* La-Rh-Pt-Al compound LaRhPtAl5 (space group Imm2): r2SCAN E above hull 23 meV atom⁻¹, cohesive energy per atom 5.03 eV per atom, density of states at the Fermi level 0.32 per eV per atom, Sommerfeld constant without mass enhancement 5.92 mJ/(mol K²), ρ 6.41 g/cm3, spin-orbit-corrected formation energy per atom -0.903 eV per atom
* W-Co-Ni compound W2CoNi (space group C2/m), (010)-oriented surface, film thickness 6.9 Å: PBEsol+DMFT Sommerfeld coefficient γ 18.164 mJ/(mol K²)
* Ca-Mg-Ir-Sn compound Ca2MgIr4Sn3 (space group P-4m2): r2SCAN E above hull 52 meV atom⁻¹, cohesive energy per atom 4.92 eV per atom, density of states at the Fermi level 0.41 per eV per atom, Sommerfeld constant without mass enhancement 9.6 mJ/(mol K²), ρ 9.77 g/cm3, spin-orbit-corrected formation energy per atom -0.481 eV per atom
* AuGeSb (space group C2): r²SCAN+rVV10 E above hull 7 meV atom⁻¹, cohesive energy per atom 3.58 eV per atom, density of states at the Fermi level 0.03 per eV per atom, Sommerfeld constant without mass enhancement 0.21 mJ/(mol K²), ρ 8.91 g/cm3, spin-orbit-corrected formation energy per atom -0.029 eV per atom
* LaY2Co2B2O3 (space group I4/mmm), under biaxial strain of +1% in the (001) plane: PBEsol+DMFT Sommerfeld coefficient γ 8.37 mJ/(mol K²)
* γ-CuTi-type TiAg: PBEsol+DMFT Sommerfeld coefficient γ 1.884 mJ/(mol K²)
* Sc-Rh-Cu-Al compound Sc3RhCu2Al3 (space group P-62m): PBEsol+DMFT Sommerfeld coefficient γ 16.524 mJ/(mol K²)
* MgGeAs2 (space group I-42d): PBEsol αV/3 (300 K) 3.590 10⁻⁶/K, Grüneisen parameter at 300 K 0.392, Cp at 300 K 92.40 J/(mol K), entropy (298.15 K) 133.36 J/(mol K)
* pyrochlore La2Sn2O7: r2SCAN V(300 K) 14.17 Å³/atom, mass density at 300 K 6.68 g/cm3, bulk modulus without zero-point or thermal effects 173 GPa, bulk modulus at 0 K 169 GPa, bulk modulus at 300 K 167 GPa, heat capacity Cp at 300 K 222 J/(mol K); vs experimental value: bulk modulus = 190 GPa (polycrystal, ultrasonic resonance)
* Co-Al compound Co2Al9 (space group P21/c): r²SCAN+DMFT at 600 K with a fixed double counting relative DMFT spectral weight of the magnetic ions at the poorer gap edge (taken as 0 for no gap or a gap set by a wide band) 0.00 %, electronic heat capacity coefficient by DMFT 7 mJ/(mol K²)
* Ba6SbS2Br3 (space group C2/m): r²SCAN+rVV10 E above hull 11 meV atom⁻¹, cohesive energy per atom 4.29 eV per atom, density of states at the Fermi level 0.35 per eV per atom, Sommerfeld constant without mass enhancement 9.8 mJ/(mol K²), ρ 4.80 g/cm3, spin-orbit-corrected formation energy per atom -2.061 eV per atom
* Pd2SnS3 (palladium tin sulfide) (space group P-3m1): r2SCAN E above hull 115 meV atom⁻¹, cohesive energy per atom 3.76 eV per atom, density of states at the Fermi level 0.45 per eV per atom, Sommerfeld constant without mass enhancement 6.36 mJ/(mol K²), ρ 6.11 g/cm3, spin-orbit-corrected formation energy per atom -0.372 eV per atom
* LaY3O6 (lanthanum yttrium oxide) (space group C2): r2SCAN Cv(50 K) 28 J/(mol K), Cv(100 K) 86 J/(mol K), Cv(200 K) 169 J/(mol K), Cv(298 K) 206 J/(mol K), Cv(600 K) 237 J/(mol K), Cv(1000 K) 245 J/(mol K)
* Ca2Os2I (calcium osmium iodide) (space group P63/mmc): r²SCAN+rVV10 E above hull 0.0 meV atom⁻¹, cohesive energy per atom 5.17 eV per atom, density of states at the Fermi level 0.22 per eV per atom, Sommerfeld constant without mass enhancement 2.65 mJ/(mol K²), ρ 7.41 g/cm3, spin-orbit-corrected formation energy per atom -0.555 eV per atom
* Sc-Nb-Al compound Sc6NbAl5 (space group Immm): r2SCAN E above hull 27 meV atom⁻¹, cohesive energy per atom 4.44 eV per atom, density of states at the Fermi level 0.58 per eV per atom, Sommerfeld constant without mass enhancement 16.3 mJ/(mol K²), ρ 3.51 g/cm3
* CrMoCN (space group P-3m1): PBEsol+DMFT Sommerfeld coefficient γ 4.240 mJ/(mol K²)